Compound & Space group & System & Functional & V/N [Å³/atom] & experiment \\
\hline
Y2IrPd3 & R-3m & - & r²SCAN+SOC & 18 & - \\
Ca2Ge7O16 & P-4b2 & - & HSE06 hybrid DFT & 12 & volume = 11.92 Å³/atom (295 K, diffraction) \\
Pb2Sn2MgS5 & R3m & - & GGA-PBEsol & 23 & - \\
AlGa3NAs3 & Pm & - & HSE06 hybrid DFT & 19 & - \\
rock-salt LaSb & Fm-3m & - & GGA-PBEsol & 34 & volume = 34.35 Å³/atom (diffraction) \\
K2SiTe5 & I4/mcm & - & r²SCAN+rVV10 & 34 & - \\
CoRh & P4/mmm & - & r2SCAN meta-GGA & 13 & - \\
ordered Hf1.5Ti1.5Al & Pmm2 & 1/1 SL & MACE-MPA-0 (machine-learned potential) & 19 & - \\